DFT results

Cs2O [Fd-3m]
functional: r2SCAN+rVV10
magnetization M: 0.00 μ_B/atom

Li2Sn2Se3 [R-3m]
functional: r2SCAN+rVV10
density: 4.95 g/cm³
E_compound − E_competing phases: 65 meV/atom
E_coh per atom: 3.43 eV atom⁻¹

LiSr2ReN4 [P21/m]
functional: DFT (r2SCAN)
high-frequency relative permittivity: 4.87
ionic contribution to the dielectric constant: 8.27
real part of the refractive index: 2.21
optical birefringence: 0.020
reflectance in the transparent region below the gap: 0.142
optical polarizability: 16.0 Å³ per formula unit

Ga2HfMgO6 [R3], +3% uniaxial strain along [0001], other dimensions held
functional: hybrid DFT (HSE06)
calculated E_gap: 5.06 eV

Cl8NpPbTl2 [P2/m]
functional: r2SCAN+rVV10
magnetization M: 0.25 μ_B/atom

CaSnS2 [P4/mmm]
functional: DFT (r2SCAN)
mean atomic volume: 23.9 A^3/atom

Rb6ZrF12 [R-3]
functional: DFT (r2SCAN)
rubidium electric field gradient (Vzz): -3.99 ×10²¹ V/m²
EFG asymmetry parameter η at the Rb site: 0.81
modulus of the rubidium nuclear quadrupole coupling e²Qq/h: 12.9 MHz
highest nuclear quadrupole resonance frequency of rubidium: 7.10 MHz
zirconium electric field gradient (Vzz): 4.30 ×10²¹ V/m²
EFG asymmetry parameter η at the Zr site: 0.00

GePt2Se2Sn [P21]
functional: hybrid DFT (HSE06)
heat of formation: -0.68 eV atom⁻¹

Ba4Sb4Ti [P42/nmc], Te_Sb
functional: r2SCAN+rVV10 with HSE06 band edges
remark: further charges may be stable
number of unpaired electrons in the +1 charge state: 0.00
number of unpaired electrons in the 0 charge state: 1

La6As3PS2 [C2/m]
functional: r2SCAN+rVV10
interband part of Im ε(ω) at a photon energy of 0.5 eV: 1.5
interband part of Im ε(ω) at a photon energy of 0.75 eV: 0.75
interband part of Im ε(ω) at a photon energy of 1 eV: 0.40
interband part of Im ε(ω) at a photon energy of 1.25 eV: 0.33
interband part of Im ε(ω) at a photon energy of 1.5 eV: 0.55
interband part of Im ε(ω) at a photon energy of 2 eV: 4.1

TlLuTe2 [R-3m], Mg on Lu's site, in the growth that favours it most
functional: r2SCAN+rVV10 with HSE06 band edges
remark: Its formation energy is below zero at every Fermi level, so either the crystal takes up this defect in bulk, or a competing phase that would limit it isn't listed
formation energy with the Fermi level at midgap: -0.71 eV

MnSb4 [C2/m]
functional: r2SCAN+rVV10
N(EF): 0.40 per eV per atom

amorphous N0.5714Si0.4286, C_N
functional: hybrid DFT (HSE06)
remark: this method missed its lab check in oxides; a learned potential made the glass; only 3 of 6 sites gave a value
standard deviation over sites of the vertical charge transition level above the VBM, charge +2 to +1: 0.48 eV

Al7As7InP [Cm]
functional: r2SCANh
calculated E_gap: 2.13 eV

L10 iron palladium
functional: DFT (r2SCAN)
maximum atomic magnetic moment μ_max: 3.26 Bohr magnetons
Js: 1.49 T
absolute spin polarisation at the Fermi level: 59 %
magnetic energy difference ΔE = E_other − EFM (lowest-energy other order): 88 meV per magnetic atom
lab value: ordered moment = 3.01 μB (for Fe, extrapolated from room temperature to 0 K, by neutron diffraction); FePd (L1_0, P4/mmm): saturation magnetisation = 1.382 T (298 K)

ferroelectric orthorhombic hafnium dioxide, (V_O–V_O) defect complex
functional: PBE0
pair binding energy for V_O^{2+} + V_O^{2+} → (V_O-V_O)^{4+} (positive if bound): -0.15 eV
pair binding energy for V_O^{+} + V_O^{+} → (V_O-V_O)^{2+} (positive if bound): -0.03 eV
pair binding energy for V_O^{0} + V_O^{+} → (V_O-V_O)^{+} (positive if bound): 0.12 eV
pair binding energy for V_O^{0} + V_O^{0} → (V_O-V_O)^{0} (positive if bound): 0.07 eV
pair binding energy for V_O^{-} + V_O^{-} → (V_O-V_O)^{2-} (positive if bound): 0.38 eV
pair binding energy for V_O^{2-} + V_O^{2-} → (V_O-V_O)^{4-} (positive if bound): 0.60 eV

Er3Ge13Rh4 [Pm-3n]
functional: DFT (r2SCAN)
remark: 4f levels left out
calculated E_gap: 0.00 eV

SrCaZnSb2 [Cmc21], electrons
functional: HSE06+SOC
peak τ-scaled power factor σS²/τ at 300 K: 3.7 ×10¹⁰ W/(m K² s)
peak τ-scaled power factor σS²/τ at 600 K: 10 ×10¹⁰ W/(m K² s)
peak τ-scaled power factor σS²/τ at 900 K: 18 ×10¹⁰ W/(m K² s)

BaO5Sr4(101) surface [C2/m], BaO5Sr4 termination above BaO5Sr4, from the bulk band edges
functional: hybrid DFT (HSE06)
valence band maximum below the vacuum level: 4.50 eV

Ni2CuGa [Pmmn]
functional: DFT (r2SCAN)
number of electrons in occupied 3d states per Ni atom: 8.9
Ni 3d-band center vs. EF (occupied states): -1.85 eV
number of electrons in occupied 3d states per Cu atom: 9.7
Cu 3d-band center vs. EF (occupied states): -3.19 eV
number of electrons in occupied 4s states per Ga atom: 1.3
Ga 4s-band center vs. EF (occupied states): -7.63 eV

Cs2O7SrV2 [C2/c]
functional: DFT (r2SCAN)
calculated E_gap: 3.92 eV

bixbyite In2O3 [Ia-3]
functional: RPBE
high-frequency relative permittivity: 5.06
lab value: electronic permittivity = 4.08 (single crystal)

CuPPtS2 [Cmc21], valence-band holes
functional: r2SCAN+SOC
remark: The undoped crystal's own electrons and holes change the coefficient by 10 μV/K or more up to 10¹⁹ per cm³ at 300 K, up to 10¹⁹ at 600 K and up to 10²⁰ at 900 K, and the second set's often at heavier doping and lower temperature too. Those values, of which some even have their sign reversed, hang on the gap, and on giving electrons and holes the same relaxation time. r2SCAN usually makes a gap too narrow. HSE06 gives these bands a gap of 0.71 eV
S (600 K, doping 1e+18 cm⁻³): -17 μV K⁻¹
S (600 K, doping 1e+19 cm⁻³): 51 μV K⁻¹
S (600 K, doping 1e+20 cm⁻³): 129 μV K⁻¹
S (600 K, doping 1e+21 cm⁻³): 62 μV K⁻¹

AlBi2Hf3Zr3 [P-62m]
functional: DFT (r2SCAN)
mean imaginary part of the interband dielectric function from 800 to 2500 nm: 31